1. orthorhombic Ba2MgAlTe5 (space group Cmc21): r2SCAN+rVV10 volume 34.2 Å³ per atom
2. hexagonal Hf4GaC2Se (space group P-6m2): r²SCAN volume 16.1 Å³ per atom
3. tetragonal Tm5Os4Ge10 (space group P4/mbm): r²SCAN volume 18.8 Å³ per atom
4. orthorhombic aluminum antimonate (space group Cmcm): PBEsol volume 11.6 Å³ per atom
5. CuAlO2 (space group Cmcm): r²SCAN volume 9.9 Å³ per atom; vs expt.: CuAlO2 (R-3m): volume 10.04 Å³/atom (diffraction)
6. orthorhombic LaY3 (space group Cmmm): r²SCAN volume 34.4 Å³ per atom
7. rhombohedral MgLa2TaO6 (space group R-3): PBEsol volume 12.5 Å³ per atom
8. cubic Mg6NiO8 (space group Fm-3m): r2SCAN+U volume 9.6 Å³ per atom
9. trigonal ZrV2S4Se2 (space group P-3m1): r2SCAN+rVV10 volume 20.4 Å³ per atom
10. triclinic NbSiO4 (space group P1): r²SCAN volume 13.9 Å³ per atom
11. trigonal Zr2Sn3S4Se6 (space group P3m1): rVV10 volume 25.4 Å³ per atom
12. cubic Nb3CrMn2C (space group Fd-3m): r²SCAN volume 14.2 Å³ per atom
13. tetragonal SrNiAs (space group I41md): r²SCAN volume 21.1 Å³ per atom
14. Ba3Ni4Ga4 (space group I-43m): r²SCAN volume 20.9 Å³ per atom
15. orthorhombic CuGaHfSe3 (space group Cmcm): r²SCAN volume 21.9 Å³ per atom
16. tetragonal Cr2CoPt9 (space group P4/mmm): r²SCAN volume 14.8 Å³ per atom
17. CuAg5 (space group Cm): r²SCAN volume 16.4 Å³ per atom
18. tetragonal Pt8Sn (space group I4/mmm), -1.6% isotropic strain within the (110) plane: r²SCAN volume 15.6 Å³ per atom
19. tetragonal Pt8In2Sb (space group P4/mmm): r²SCAN volume 17.0 Å³ per atom
20. cubic MgRh7 (space group Fm-3m): r²SCAN volume 13.9 Å³ per atom
21. hexagonal stannous oxide (space group P63mc): vdW-DF2 volume 22.5 Å³ per atom; vs expt.: SnO (P4/nmm): volume 18.13 Å³/atom (296 K, diffraction)
22. orthorhombic CuPtNi2Al2 (space group Amm2): r²SCAN volume 12.5 Å³ per atom
23. orthorhombic KNaBa2CrRu2TaO12 (space group Cmme): r²SCAN volume 12.3 Å³ per atom
24. orthorhombic La2OSe2 (space group Cmc21): r2SCAN+rVV10 volume 25.0 Å³ per atom